r²SCAN+rVV10 gives RbCdPdBr6 in C2 a V/N of 34.0 A^3/atom.

GFN1-xTB (tight binding) gives titanium nickel sulfide (Ti3NiS6) in #148 (uniaxial strain ε = +1.5% along [1-100]) (remark: doubtful: it relaxed to a cell whose proportions differ from the given one's by over 8%) a DOS within ~0.2 eV of E_F of 2.116 states/eV per atom, an E_strain of 1.167 meV/atom and a tension-positive uniaxial stress of 1.177 GPa.

r2SCAN predicts that stillwellite-type LaGeBO5 in #144 has a highest infrared-active longitudinal optical mode frequency of 1104 cm^-1.

r2SCAN gives the Ba-Sr-Ca compound Ba3SrCa in #63 a modulus of rigidity of 5.1 GPa, a modulus of elasticity in tension of 13.0 GPa, a Poisson's ratio of 0.28, a crystal density of 3.05 g/cm3, a bulk modulus of 9.7 GPa and an elastic anisotropy (universal index) of 3.9.

r²SCAN+SOC gives the Sc-Ag-Sn compound ScAgSn in #189 (remark: The undoped crystal's own electrons and holes change the coefficient by 10 μV/K or more up to 10²¹ per cm³ at 300 K, up to 10²¹ at 600 K and up to 10²¹ at 900 K, and the second set's often at heavier doping and lower temperature too. Those values, of which some even have their sign reversed, hang on the overlap, and on giving electrons and holes the same relaxation time. r2SCAN can close a real gap. HSE06 gives these bands no gap) an intrinsic carrier density at 300 K of 4.7e+20 cm^-3, an intrinsic carrier density at 600 K of 5.4e+20 cm^-3 and an intrinsic carrier density at 900 K of 6.6e+20 cm^-3.

r2SCAN gives barium lanthanum bismuth oxide (Ba4LaBi3O12) in #229 a real part of the dielectric constant at a wavelength of 633 nm of 4.6 and an ε″(633 nm) of 2.3.

LDA gives zirconium cobalt germanide (ZrCoGe2) in #129 a theoretical E_gap of 0.00 eV.

HSE06 with spin-orbit coupling where it matters, at 300 K predicts that ZrNbWO6(AsO4) in P42 (carriers: holes) has a m*_DOS,h (HSE06) of 4.55 mₑ.

PBEsol gives BaHfTi2N4 in P4/nmm a formation enthalpy of -1.56 eV per atom.

r2SCAN gives the La-Zn compound LaZn3 in #166 a Fermi-level DOS projected onto La 5d orbitals (per eV per La atom) of 1.14, a Fermi-level DOS projected onto La 4f orbitals (per eV per La atom) of 0.14 and a Fermi-level DOS projected onto Zn 3d orbitals (per eV per Zn atom) of 0.011.

Boltzmann equation in r²SCAN predicts that lutetium chromium thorium oxide (Lu2CrTh3O12) in #65 (temperature: 300) has an average lattice thermal conductivity at 300 K from the Boltzmann transport equation with r2SCAN of 5.50 W/m-K, a κ_lat along the lowest-conductivity axis (T = 300 K, r²SCAN) of 2.25 W/m-K, a maximum-to-minimum directional phonon thermal conductivity ratio at 300 K from the r²SCAN functional of 3.2, a mean phonon Γ/ω (r2SCAN, 300 K) of 2.7 % and a relative coherence contribution to the lattice thermal conductivity at 300 K (BTE, r2SCAN) of 12.62 %.

r²SCAN+SOC gives negative charge carriers (e⁻) in silver sulfide (Ag2S3) in #43 (remark: The undoped crystal's own electrons and holes change the coefficient by 10 μV/K or more up to 10¹⁸ per cm³ at 900 K, and the second set's often at heavier doping and lower temperature too. Those values hang on the gap, and on giving electrons and holes the same relaxation time. r2SCAN usually makes a gap too narrow. HSE06 gives these bands a gap of 1.71 eV) a Seebeck coefficient α for a doping density of 1e+18/cm³ at 300 K of -521 μV K⁻¹, a Seebeck coefficient α for a doping density of 1e+19/cm³ at 300 K of -327 μV K⁻¹, a Seebeck coefficient α for a doping density of 1e+20/cm³ at 300 K of -157 μV K⁻¹ and a Seebeck coefficient α for a doping density of 1e+21/cm³ at 300 K of -61 μV K⁻¹.

r²SCAN+rVV10 gives an Y2BiO2(001)/Cu(100) stack, fit 2 an interfacial work of separation of 2.71 J m⁻², a minimum atom–atom distance between film and substrate of 2.72 Å and a contact potential difference Φ(Y2BiO2) − Φ(Cu) of -0.417 eV.

r2SCAN gives UCm6O12 in #148 an in-plane (ab) hole effective mass of 16 mₑ and a c-axis hole effective mass of 11 mₑ.

LDA predicts that the Hf-Ti-Pd compound HfTiPd6 in #123 (remark: doubtful: it includes the strain energy of another functional's geometry) has a formation enthalpy of -0.78 eV per atom.

r2SCAN predicts that rock-salt TaC in Fm-3m has a cell parameter a of 4.463 Å, a crystal density of 14.42 g/cm3, an average distance from each atom to its closest neighbor of 2.231 Å and an average distance from Ta to its 6 nearest neighbors of 2.231 Å. As measured, TaC (Fm-3m) has a = 4.445 Å (X-ray diffraction) and a density of 14.5 g/cm³ (NaCl type, X-ray density).

HSE06 gives a vacant vanadium site (Va_V) in vanadium oxide (V2O5) in #62 (Wyckoff position 4c at (0.37, 0.25, 0.02)) (remark: further charges may be stable) a (2+/3+) CTL above the VBM of 0.41 eV, a (2+/3+) CTL below the CBM of 3.15 eV, a (0/2+) CTL above the VBM of 1.59 eV, a (0/2+) CTL below the CBM of 1.97 eV, a (-/0) CTL above the VBM of 1.93 eV and a (-/0) CTL below the CBM of 1.63 eV.

r²SCAN+rVV10 gives the (11-20) surface of Y2CuGe3 in P6/mmm a work function of 3.97 eV.

r2SCAN gives the Sc-Ru-Ga compound Sc2Ru3Ga in #166 an absorptive part of the interband relative permittivity at 3 eV of 17 and an absorptive part of the interband relative permittivity at 5 eV of 7.3.

HSE06 gives interstitial Sr (Sr_i) in SrAs2O6 in #162 (remark: further charges may be stable) a (0/2+) CTL above the VBM of 3.90 eV and a (0/2+) CTL below the CBM of 1.69 eV.

HSE06+D3(BJ) predicts that As at the Se position (As_Se) (site 4 of 5) in Pt3HfSe5Te3 in #156 (1 in every 15 substituted) has a DOS within ~0.4 eV of E_F of 0.182 states/eV per atom.

HSE06+SOC predicts that positive charge carriers (holes) in scandium telluride (Sc2Te3) in #70 has a Seebeck coefficient α for a doping density of 1e+18/cm³ at 600 K of 71 μV K⁻¹, a Seebeck coefficient α for a doping density of 1e+19/cm³ at 600 K of 224 μV K⁻¹ and a Seebeck coefficient α for a doping density of 1e+20/cm³ at 600 K of 102 μV K⁻¹.

PBEsol+DMFT predicts that V6CN2 in #162 (lattice fixed to that of Ta6CN2) has a maximum long-time d-shell magnetic moment in the paramagnetic phase of 0.350 Bohr magnetons, a maximum instantaneous local moment of a d shell of 1.953 Bohr magnetons and a quasiparticle mass enhancement of 1.496.

r2SCAN gives Fe11Ge5 in P4/mmm a DOS(E_F) of 0.39 per eV per atom.